Within DFT (r2SCAN), Bi₃PdZr₅ in P6₃/mcm, #193 is found to have a volume of 22.3 Å^3/atom. La₂LiSbO₆ in R-3, #148 was studied in DFT (r2SCAN), where its volume equals 12.6 Å^3/atom. Experiment gives La2LiSbO6 (P21/c) a volume of 12.81 Å³/atom (diffraction). HgCdY₂ in P4/mmm, #123 was studied in PET-OMAD-S (machine-learned potential), where its volume equals 24.8 Å^3/atom. Within PET-OMAD-S (machine-learned potential), WSiC2 in P63mc is found to have a volume of 11.5 Å^3/atom. Within DFT (r2SCAN), PtNiLa₂O₆ in R-3, #148 is found to have a volume of 12.3 Å^3/atom. Within DFT (r2SCAN), TiLi₆O₅ in I4mm, #107 is found to have a volume of 8.7 Å^3/atom. Within DFT (r2SCAN), ZnLi₄TeO₆ in C2, #5 is found to have a volume of 9.3 Å^3/atom. Within MACE-MPA-0 (machine-learned potential), Mo₂Ta in I4/mmm, #139 is found to have a volume of 16.4 Å^3/atom. CdAg₂Au in Fm-3m, #225 was studied in PET-OMAD-S (machine-learned potential), where its volume equals 17.4 Å^3/atom. Within DFT-PBE, ReCr₄B₅ in Cmcm, #63 is found to have a volume of 8.7 Å^3/atom. zinc-blende CdS in F-43m, #216 was studied in PET-OMAD-S (machine-learned potential), where its volume equals 24.7 Å^3/atom. In the lab, it shows a volume of 24.81 Å³/atom (diffraction). MoCu2Ga4 in I4/mmm was studied in DFT (r2SCAN), where its volume equals 15.2 Å^3/atom. Within PBEsol+D3, BaZnSe2 in P3m1 (at 2 GPa) is found to have a volume of 29.6 Å^3/atom. Ca2YNi in Cmcm was studied in DFT (r2SCAN), where its volume equals 31.1 Å^3/atom. Within r2SCAN+rVV10, TaTe2Cl2 in P-1 is found to have a volume of 26.8 Å^3/atom. Within r2SCAN+D4, NbO₂Cl in P4/nmm, #129 is found to have a volume of 19.6 Å^3/atom. SnRb₂GeO₃ in R3m, #160 was studied in hybrid DFT (HSE06), where its volume equals 22.3 Å^3/atom. Li₅NaCs₂S₄ in Cm, #8 was studied in DFT (r2SCAN), where its volume equals 23.4 Å^3/atom. LiAlOS in P4/nmm was studied in DFT (r2SCAN), where its volume equals 14.2 Å^3/atom. Pb3CdS4 in R-3m was studied in DFT-PBEsol, where its volume equals 24.1 Å^3/atom. Within r2SCAN+U, V₃Cr₅O₁₆ in C2, #5 is found to have a volume of 9.7 Å^3/atom. Within DFT-PBE, Zr₃N₄ in P6₃/m, #176 is found to have a volume of 17.3 Å^3/atom. Measurements on Zr3N4 (I-43d) find a volume of 10.94 Å³/atom (diffraction). Within DFT (r2SCAN), ZnMg₂N₂ in I4/mmm, #139 is found to have a volume of 11.9 Å^3/atom. Within CHGNet 0.3.0 (machine-learned potential), Cu₂LaSi₂ in I4/mmm, #139 is found to have a volume of 17.2 Å^3/atom. Within DFT (r2SCAN), CdLiSb in F-43m, #216 is found to have a volume of 24.3 Å^3/atom. hexagonal La2O2S in P-3m1 was studied in DFT-PBE, where its volume equals 20.1 Å^3/atom. Measurements on it find a volume of 19.70 Å³/atom (diffraction). Within revPBE, AlPbGeH in P3m1, #156 is found to have a volume of 20.2 Å^3/atom. SnPdLa in Pnma, #62 was studied in DFT-PBE, where its volume equals 24.8 Å^3/atom. Within DFT (r2SCAN), HBO2 in Pmn21 is found to have a volume of 6.4 Å^3/atom. In the lab, HBO2 (P21/c) shows a volume of 8.87 Å³/atom (diffraction). Within DFT (r2SCAN), BiIn in P4/nmm, #129 is found to have a volume of 31.6 Å^3/atom. In the lab, it shows a volume of 29.88 Å³/atom (diffraction). Within DFT-PBE, Ru₃VTa₂ in P2/m, #10 is found to have a volume of 15.3 Å^3/atom. Within r2SCAN+rVV10, Ag₃CsSe₂ in C2/m, #12 is found to have a volume of 25.6 Å^3/atom. In the lab, it shows a volume of 26.02 Å³/atom (diffraction).